BaCuTe2Se4 (I-42m); r²SCAN+rVV10; volume: 27.2 Å³ per atom
Pd5CdSe (P4/mmm); GGA-PBEsol; volume: 15.9 Å³ per atom
LaAg3F12 (R-3c); r²SCAN; volume: 13.5 Å³ per atom
BaZrO3 (I4/mcm); r²SCAN; volume: 14.9 Å³ per atom; vs observed: BaZrO3 (Pm-3m): volume = 14.73 Å³/atom (diffraction)